## Mo (bcc, Im-3m, 2 atoms per cell, 293 K)
Measured results
unit-cell volume: 30.99 Å³, or 15.49 Å³ per atom

## PbClF (P4/nmm, 6 atoms per cell, diffraction)
Measured results
unit-cell volume: 121.9 Å³, or 20.32 Å³ per atom

## La2Cu2O5 (Pbam, 18 atoms per cell, diffraction)
Measured results
unit-cell volume: 225.6 Å³, or 12.53 Å³ per atom

## Cs3MgH5 (P4/ncc, 36 atoms per cell, diffraction)
Measured results
unit-cell volume: 903.2 Å³, or 25.09 Å³ per atom

## MoS2 (2H hexagonal, P63/mmc, Z = 2)
Measured results
unit-cell volume: 107.2 Å³, or 17.86 Å³ per atom

## C (diamond, Fd-3m, 8 atoms per cell, 293 K)
Measured results
unit-cell volume: 45.42 Å³, or 5.68 Å³ per atom

## K2Pb3C3O9F2 (P63/mmc, 38 atoms per cell, 293 K, diffraction)
Measured results
unit-cell volume: 564.9 Å³, or 14.87 Å³ per atom

## SiO2 (Cmc21, Z = 24, 150 K, diffraction)
Measured results
unit-cell volume: 1217 Å³, or 16.90 Å³ per atom

## Rb3Li4B7O14 (P3121, Z = 3, 296 K, diffraction)
Measured results
unit-cell volume: 1062 Å³, or 12.64 Å³ per atom

## C2H4ONF (P-1, Z = 2, diffraction)
Measured results
unit-cell volume: 174 Å³, or 9.67 Å³ per atom

## NbSi2 (hexagonal, P6222, Z = 3)
Measured results
unit-cell volume: 131.7 Å³, or 14.63 Å³ per atom

## BaGd2Si3O10 (P21/m, 32 atoms per cell, diffraction)
Measured results
unit-cell volume: 442.7 Å³, or 13.84 Å³ per atom

## Cs4V2S4O3 (Pnma, 52 atoms per cell, diffraction)
Measured results
unit-cell volume: 1431 Å³, or 27.52 Å³ per atom

## CoPt3 (cP4, Pm-3m, 4 atoms per cell)
Measured results
unit-cell volume: 56.18 Å³, or 14.05 Å³ per atom

## Fe2B2Gd (CeAl2Ga2 type, I4/mmm, 10 atoms per cell)
Measured results
unit-cell volume: 120.4 Å³, or 12.04 Å³ per atom

## EuGe3Pt (I4mm, Z = 2, powder X-ray diffraction)
Measured results
unit-cell volume: 202.6 Å³, or 20.26 Å³ per atom

## Se (hexagonal, P3121, 3 atoms per cell, X-ray diffraction)
Measured results
unit-cell volume: 81.12 Å³, or 27.04 Å³ per atom

## CuH4C5BrNCl (P21/c, 52 atoms per cell, 298 K, diffraction)
Measured results
unit-cell volume: 708.7 Å³, or 13.63 Å³ per atom

## SmSnPt (Pnma, Z = 4, powder X-ray diffraction)
Measured results
unit-cell volume: 269.1 Å³, or 22.42 Å³ per atom

## Ca2Fe2O5 (Pnma, 36 atoms per cell, diffraction)
Measured results
unit-cell volume: 448.5 Å³, or 12.46 Å³ per atom

## ErRh4B4 (CeCo4B4 type, P42/nmc, Z = 2)
Measured results
unit-cell volume: 206.5 Å³, or 11.47 Å³ per atom

## BaTiO3 (cubic perovskite, Pm-3m, Z = 1, ceramic, powder XRD Rietveld)
Measured results
unit-cell volume: 64.29 Å³, or 12.86 Å³ per atom

## NbSe2 (P-6m2, 12 atoms per cell, diffraction)
Measured results
unit-cell volume: 266.9 Å³, or 22.24 Å³ per atom

## Tl2Ta2O6 (Fd-3m, 80 atoms per cell, X-ray diffraction)
Measured results
unit-cell volume: 1211 Å³, or 15.14 Å³ per atom